First-principles data

DFT (r2SCAN) run on Fe3Sn (space group I4/mmm) finished: net magnetic moment μ = 1.97 Bohr magnetons per atom [expt.: Fe3Sn (P63/mmc): saturation moment per atom = 1.7 μB (single crystal, 2 K, SQUID magnetometry)]
r²SCAN+U run on Li6V5O12 (space group P1) finished: net magnetic moment μ = 0.30 Bohr magnetons per atom
r²SCAN+rVV10 run on H1 P1 Sr2 (space group R-3m) finished: net magnetic moment μ = 0.00 Bohr magnetons per atom
DFT (r2SCAN) run on Eu1 Pt1 Si1 (space group P2₁3) finished: net magnetic moment μ = 2.32 Bohr magnetons per atom
PBEsol+SOC run on Cl6 Re1 (space group P-31m), -1% equibiaxial strain in (0001) finished: net magnetic moment μ = 0.09 Bohr magnetons per atom
DFT (r2SCAN) run on B6 Co12 La1 (space group R-3m) finished: net magnetic moment μ = 0.49 Bohr magnetons per atom [expt.: saturation moment per atom = 0.285 μB (4 K, at 2 T)]
HSE06+D3 run on green phase BaYb₂CuO₅ finished: net magnetic moment μ = 0.33 Bohr magnetons per atom
DFT (r2SCAN) run on Ba2 Ir1 O6 Yb1 (space group Fm-3m) finished: net magnetic moment μ = 0.30 Bohr magnetons per atom
rMS-RPBEl run on Au8 Cr1 (space group I4/mmm) finished: net magnetic moment μ = 0.49 Bohr magnetons per atom
hybrid DFT (HSE06) run on Co2 Fe1 Mn1 Ni8 (space group Fmm2) (remark: doubtful: the cell isn't fully relaxed) finished: net magnetic moment μ = 1.54 Bohr magnetons per atom
DFT (r2SCAN) run on Am1 Cu1 S2 (space group P2₁/c) finished: net magnetic moment μ = 1.50 Bohr magnetons per atom
DFT (r2SCAN) run on Mg3 Ni2 Pd1 (space group P4/mmm) finished: net magnetic moment μ = 0.08 Bohr magnetons per atom
DFT (r2SCAN) run on B12 Be4 Zn3 (space group Pm-3n) finished: net magnetic moment μ = 0.00 Bohr magnetons per atom
hybrid DFT (HSE06) run on MnCoZrSi2 (space group I-4m2) finished: net magnetic moment μ = 0.92 Bohr magnetons per atom
DFT (r2SCAN) run on Mg1 Sc1 Zr4 (space group P2₁/m) finished: net magnetic moment μ = 0.00 Bohr magnetons per atom
r²SCAN+rVV10 run on Ga1 Sn2 Ta5 (space group I4/mcm) finished: net magnetic moment μ = 0.00 Bohr magnetons per atom
DFT (r2SCAN) run on Ca3 F2 Fe2 O5 (space group I4/mmm) finished: net magnetic moment μ = 0.77 Bohr magnetons per atom
DFT (r2SCAN) run on B6 Co1 Lu2 (space group Pbam) finished: net magnetic moment μ = 0.14 Bohr magnetons per atom
DFT (r2SCAN) run on Sc7 Sn1 (space group Fm-3m) finished: net magnetic moment μ = 0.00 Bohr magnetons per atom
DFT (r2SCAN) run on Bi2 Ge1 Sc5 (space group Pnma) finished: net magnetic moment μ = 0.21 Bohr magnetons per atom
r²SCANh run on F6 Mn1 Na2 (space group P-31m), (10-10)-layered antiferromagnetic order finished: net magnetic moment μ = 0.00 Bohr magnetons per atom
r²SCAN+U run on Fe1 Mg3 O4 (space group Pm-3m) (remark: the magnetic order is undecided) finished: net magnetic moment μ = 0.00 Bohr magnetons per atom
r²SCAN+rVV10 run on C16H20Cl2CuN4O10 (space group P-1) finished: net magnetic moment μ = 0.02 Bohr magnetons per atom
r²SCAN+rVV10 run on BiAl2O5 (space group Pnnm) finished: net magnetic moment μ = 0.00 Bohr magnetons per atom